First-principles data

r2SCAN run on CaTiGeO5 (C2/c, #15) finished: volume per atom = 12.1 Å3/atom
r2SCAN+D3(BJ) run on Hf3SnS7Se (P3m1, #156) finished: volume per atom = 22.7 Å3/atom
PET-OMat-S (machine-learned potential) run on LuCu2GaS4 (I-4) finished: volume per atom = 20.8 Å3/atom
r2SCAN+rVV10 run on Sr3Y2UP6 (C2/m, #12) finished: volume per atom = 25.2 Å3/atom
r2SCAN run on PrRh6Ge4 (P-6m2) finished: volume per atom = 15.7 Å3/atom
r2SCAN run on Er(OH)3 (P63/m, #176) finished: volume per atom = 8.3 Å3/atom [experimental value: volume = 8.50 Å³/atom (diffraction)]
HSE06 run on Ca2AlNO2 (Cmc21, #36) finished: volume per atom = 14.7 Å3/atom
r2SCAN run on InHf3S6 (P-31m, #162) finished: volume per atom = 26.5 Å3/atom
r2SCAN+rVV10 run on AuIn5Te8 (C2) finished: volume per atom = 34.7 Å3/atom
HSE06 run on MgY2SnN4 (I-42m, #121) finished: volume per atom = 16.1 Å3/atom
r2SCAN run on Li3Mn2ZrSe6 (C2/m, #12) finished: volume per atom = 20.0 Å3/atom
r2SCAN+rVV10 run on SnIrTe (P21/c, #14) finished: volume per atom = 22.5 Å3/atom
PET-OMat-S (machine-learned potential) run on Na3CaYS4 (P-43m, #215) finished: volume per atom = 27.5 Å3/atom
optPBE-vdW run on ZnCdAl2As2O2 (P21, #4) finished: volume per atom = 18.4 Å3/atom
HSE06 run on CsCuMo3O10 (P21/m) finished: volume per atom = 15.2 Å3/atom
r2SCAN+rVV10 run on Ba2InTe4 (P-1, #2) finished: volume per atom = 38.3 Å3/atom
r2SCAN+rVV10 run on Cs2SiS3 (C2/m) finished: volume per atom = 32.5 Å3/atom
PBEsol run on RbNaCa2P2 (P4mm, #99) finished: volume per atom = 30.0 Å3/atom
PBEsol run on Ga2CrTeO8 (Cmmm, #65) finished: volume per atom = 10.3 Å3/atom
HSE06+D3 run on Te2SO7 (Pmn21) finished: volume per atom = 14.1 Å3/atom [experimental value: volume = 14.33 Å³/atom (diffraction)]
PBEsol run on L12 YbAl3 finished: volume per atom = 18.2 Å3/atom
r2SCAN run on Pd7Pt3Cu2 (P2/m, #10) finished: volume per atom = 14.7 Å3/atom
r2SCAN+D3(BJ) run on Ti2NbP (Cmcm, #63) finished: volume per atom = 15.3 Å3/atom
HSE06+D3(BJ) run on Ta2Se (P4/nmm) finished: volume per atom = 17.3 Å3/atom [experimental value: volume = 18.67 Å³/atom (diffraction)]